First-principles data

Experiment gives SnO2 (P42/mnm) a band gap of 3.8 eV (rutile, powder, UV-vis-NIR diffuse reflectance). G0W0 and the Wannier-Mott model, for the lowest exciton, which may be dark or indirect gives rutile SnO₂ (space group P4₂/mnm) (single point on the r2SCAN geometry) (remark: with the binding by the Wannier–Mott model) a theoretical E_g,opt of 3.16 eV.